Computed values

monoclinic Ca₂GaNbO₆ [C2/m, No. 12] was studied in r2SCAN, where its computed E_gap equals 4.0 eV.
Within HSE06+D3(BJ), 2H-tin(IV) sulfide [P-3m1, No. 164] (uniaxial strain ∥ [11-20]: +1.6%) is found to have a computed E_gap of 2.1 eV. As measured, unstrained SnS2 (hexagonal, P-3m1) has a band gap of 2.3 eV.
orthorhombic Fe₆CoPtNi₄ [Amm2, No. 38] was studied in HSE06, where its computed E_gap equals 0.0 eV.
trigonal ordered Sn₀.₇₅Ge₀.₂₅Se₂ [P-3m1, No. 164] was studied in HSE06+D3(BJ), where its computed E_gap equals 0.9 eV.
corundum-type chromic oxide was studied in RPBE, where its computed E_gap equals 1.6 eV. Measurements on it find a band gap of 3.5 eV (eskolaite).
RhPd4Zn5 [P4/mmm] was studied in HSE06, where its computed E_gap equals 0.0 eV.
olivine-type Ca₂SnS₄ was studied in GW (G0W0@r2SCAN), where its computed E_gap equals 4.2 eV. When Ca2SnS4 (orthorhombic) is measured, the band gap is 2.32 eV.
orthorhombic Pd₅Ag₂Cu₂Sn₃ [Imm2, No. 44] (uniaxial strain ∥ [001]: +1.2%) was studied in HISS, where its computed E_gap equals 0.0 eV.
monoclinic ordered AgInZrTe₁.₅Se₁.₅ [Pm, No. 6] was studied in HSE06, where its computed E_gap equals 0.6 eV.
Y2Sc3In4 [Pnma] was studied in r2SCAN, where its computed E_gap equals 0.0 eV.
Within PBEsol, tetragonal CaLaRu₂Sn₂ [P4mm, No. 99] (+1.5% (001) biaxial strain) is found to have a computed E_gap of 0.0 eV.
Within vdW-DF3-opt1, rhombohedral Cu₃VS₃Se [R3m, No. 160] is found to have a computed E_gap of 1.0 eV.
Heusler FeCo₂Ga (uniaxial strain ∥ [111]: +1.5%) was studied in HSE06, where its computed E_gap equals 0.0 eV. When unstrained FeCo2Ga (Fm-3m) is measured, the band gap is 0 eV (metallic, no gap).
trigonal tin diiodide (SnI₂) [P3m1, No. 156] was studied in MS2, where its computed E_gap equals 1.9 eV. As measured, SnI2 (C2/m) has a band gap of 2.4 eV.
Within HSE06+D3, pyrite FeS2 [Pa-3] is found to have a computed E_gap of 2.6 eV.
orthorhombic YCo₂In [Pmma, No. 51] was studied in HISS, where its computed E_gap equals 0.0 eV.
monoclinic CdAu₂SnS₄ [P2/c, No. 13] was studied in r2SCAN, where its computed E_gap equals 0.8 eV.
Within r2SCAN, tetragonal BeCN₂ [I-4m2, No. 119] is found to have a computed E_gap of 4.1 eV.
monoclinic Li₂In₂GeS₆ [Cc, No. 9] was studied in HSE06, where its computed E_gap equals 3.1 eV. As measured, it has a band gap of 3.45 eV.
Within DD-RSH-CAM, rhombohedral Cu₂TeBr₆ [R-3, No. 148] is found to have a computed E_gap of 2.8 eV.
Within HSE06, cubic Pu₃F₈ [Pm-3m, No. 221] is found to have a computed E_gap of 0.0 eV.
SnO2 [Fd-3m] was studied in HSE06, where its computed E_gap equals 3.7 eV. When SnO2 (phase not stated) is measured, the band gap is 3.5 eV (before swift heavy ion irradiation).
Within rev-vdW-DF2, hexagonal TaMo₃Se₈ [P-6m2, No. 187] (-1.6% (0001) biaxial strain) is found to have a computed E_gap of 0.0 eV.
orthorhombic TiPdCu₂ [Pmmn, No. 59] was studied in HSE06, where its computed E_gap equals 0.0 eV.